Calculated properties

compound  symmetry  case  functional  result  expt.
Cs2VSbO6  No. 62  -  DFT-r2SCAN  ρ 4.67 g/cm^3; formation energy ΔE_cp relative to the most competing phases -13 meV atom⁻¹; cohesive energy E_c 4.72 eV/atom  -
Sr2FeO2Cl2  No. 139  -  DFT-PBEsol  density of states within about 0.2 eV of the Fermi energy 0.255 states/eV per atom; DOS spin polarization near E_F -68.41 %; Voigt–Reuss–Hill shear modulus 36.49 GPa; VRH Young's modulus 92.10 GPa; c11 147.8 GPa; c12 75.88 GPa  -
BaB2Se4  No. 87  -  DFT-r2SCAN  shear modulus of elasticity 8.6 GPa; modulus of elasticity in tension 23.3 GPa; Poisson's ratio (μ) 0.36; ρ 4.68 g/cm^3; bulk modulus under hydrostatic loading 26.6 GPa; elastic anisotropy (universal index) 29  -
GdNiSb2  P4/nmm  (101) surface, ending in Sb over NiSb  DFT-r2SCAN  work function Φ 4.49 eV  -
chalcostibite CuSbS2  Pnma  +3% uniaxial strain along [100]  DFT-r2SCAN  lowest ω_opt(Γ) (< 0 if imaginary) 34.27 cm^-1; Tr(κ_L)/3 at room temperature 2.792 W m-1 K-1; isotopically pure lattice thermal conductivity κ_pure at room temperature, averaged over x, y and z 2.800 W m-1 K-1  unstrained CuSbS2 (Pnma): thermal conductivity = 1.5 W/(m K) (300 K)
ordered In0.75Al0.25As  No. 156  -  DFT-HSE06  lowest ω_opt(Γ) (< 0 if imaginary) 39.26 cm^-1  -
BaRhAuSb2  P4/nmm  -  r²SCAN+rVV10  Re(ε) at 633 nm -1.5; imaginary part of the dielectric function at 633 nm 11  -
MnAu5  P-62m  at 9 GPa  TM  magnetization M 0.71 μB per atom  -
Sr2PdPtBi4  No. 38  -  r²SCAN+rVV10  abs. cross section per particle volume (small sphere in water, 400–700 nm) 21 μm²/μm³; abs. cross section per particle volume (small sphere in water, 700–1350 nm) 7.2 μm²/μm³  -
ordered CdS0.8Se0.2  No. 8  -  PET-OMat-S (machine-learned potential)  lowest ω_opt(Γ) (< 0 if imaginary) 41.44 cm^-1  -
CoFeP2O7  P1  -  DFT-HSE06  computed minimum direct band gap 3.76 eV  -
C10H10Br4MnN2  C2/c  -  r²SCAN+rVV10  energy above the hull (EAH) 178 meV atom⁻¹; cohesive energy E_c 4.67 eV/atom; ρ 2.67 g/cm^3  -